[HSE06] orthorhombic BaCoN [#62]: calculated minimum direct band gap = 0.90 eV
[HSE06] triclinic Y4CoAl3W4O24 [#1]: calculated minimum direct band gap = 3.85 eV, calculated electronic band gap Eg with SOC included = 3.76 eV
[r2SCAN+rVV10] monoclinic VTeSe4 [#12]: occupied Se 4p band centre relative to EF = -2.81 eV
[HSE06] orthorhombic YGaS3 [#40]: calculated minimum direct band gap = 2.84 eV, calculated electronic band gap Eg with SOC included = 2.83 eV
[HSE06] zinc-blende AlAs [F-43m], O on As's site next to Te on As's site (remark: the host may rearrange around O_As–Te_As(0)): association energy for EF = Ev + Eg/2 (> 0 is attractive) = 0.11 eV, association energy for n-type limit, EF = Ec (> 0 is attractive) = 0.87 eV, association energy for neutral pair from neutral constituents (> 0 is attractive) = 1.53 eV
[revPBE] BaH2 [Pnma]: lattice parameter along the a axis = 6.925 Å, cell parameter along the b axis = 4.200 Å, unit-cell edge length c = 7.927 Å [lab value: a = 6.782, b = 4.16, c = 7.843 Å (orthorhombic cotunnite-type, 298 K, Pnma setting, neutron powder diffraction, on the paper's own axes)]
[PBE0] HfZrO4 (hafnium zirconate) [#7], aluminum–tantalum complex (AlHf–TaHf), chemically ordered alloy: association energy for (Al_Hf–Ta_Hf)⁺ formed from Al_Hf⁰ + Ta_Hf⁺ (> 0 is attractive) = 0.25 eV, association energy for (Al_Hf–Ta_Hf)⁰ formed from Al_Hf⁻ + Ta_Hf⁺ (> 0 is attractive) = 0.39 eV, association energy for (Al_Hf–Ta_Hf)⁻ formed from Al_Hf⁻ + Ta_Hf⁰ (> 0 is attractive) = 0.09 eV, association energy for (Al_Hf–Ta_Hf)²⁻ formed from Al_Hf⁻ + Ta_Hf⁻ (> 0 is attractive) = -0.03 eV
[rev-vdW-DF2] MgSn3O4 [I4mm], sheet, 1 layer: cleavage energy = 0.64 J/m2
[r2SCAN] Y2Pd2O7 [Fd-3m]: incompressibility = 200 GPa
[r2SCAN] monoclinic Cs3RbTc2O8 [#12]: conduction-band effective mass along b = 3.1 m0, effective mass of electrons at an angle of 9° to the crystallographic a axis = 3.2 m0, electron effective mass at 9° from the normal to the ab plane = 4.7 m0
[Boltzmann equation in PET-MAD, on a structure that the potential relaxed and DFT didn't] rhombohedral Sb2TeSe2 [#166], temperature: 300: avg. phonon linewidth/frequency (300 K, BTE, ML potential) = 13.94 %
[r2SCAN+U+rVV10] monoclinic KNaCo2Cl6 [#15]: Na quadrupolar coupling constant CQ (absolute value) = 2.73 MHz, position of the highest-frequency peak in the sodium NQR spectrum = 1.37 MHz, Co-site Vzz = -1.15 ×10²¹ V/m², ηQ(Co) = 0.67, Co quadrupolar coupling constant CQ (absolute value) = 11.6 MHz, position of the highest-frequency peak in the cobalt NQR spectrum = 2.37 MHz
[HSE06+BSE] trigonal RbScGeBr6 [#149]: Eb^exc of the direct-exciton ground state = 1.045 eV, energy of the lowest optically active exciton = 2.832 eV, RI at 589 nm (incl. excitons) = 2.268
[PBEsol] Fe5Ni6Ge, (001) thin film, approximately 10 Å thick, indexed in the ordered unit cell, with Cr on the outermost Fe sites: electron work function = 4.53 eV
[MS2] hexagonal ZnGa2GeO6 [#187] (remark: doubtful: it includes the strain energy of another functional's geometry): formation energy = -1.59 eV atom⁻¹
[r2SCAN+rVV10+SOC] monoclinic Mg2SnPbS2Se2 [#8], ε_[001] = -2%, uniaxial: atomic volume = 22.6 Å3/atom
[r2SCAN+U] orthorhombic Mg14NiAlO16 [#47]: net spin moment = 0.00 μ_B/atom
[r2SCAN] orthorhombic Li4Ca(BO3)2 [#58]: electron effective mass m* = 0.64 m0
[r2SCAN] Rb3(O2)F5 [Cc]: net spin moment = 0.00 μ_B/atom
[r2SCAN+rVV10 with HSE06 band edges] hexagonal Ba3Sr3Sb2N2 [#194], hydrogen interstitial (H_i): (-/+) charge transition level above the VBM = 1.14 eV
[r2SCAN] tetragonal Rh2PdSb [#123]: atomic volume = 15.4 Å3/atom
[r2SCAN] tetragonal CaAg4Zn2 [#139]: maximum ρλ over the transport axes = 13.2 ×10⁻¹⁶ Ω m²
[r2SCAN] MgCuAuGa [F-43m]: ωp = 8.03 eV, root-mean-square Fermi velocity = 13.6 ×10⁵ m/s, ρ·λ = 10.6 ×10⁻¹⁶ Ω m²
[r2SCAN] hexagonal BaPtO3 (barium platinate) [#186]: frequency of the most intense Raman mode = 624 cm^-1, percentage contribution of the strongest mode to the total integrated Raman intensity = 38, Raman efficiency (strongest line) = 600 ×10⁻⁹ per cm per sr, total Raman scattering efficiency = 1600 ×10⁻⁹ per cm per sr, Tr(ε∞)/3 = 4.69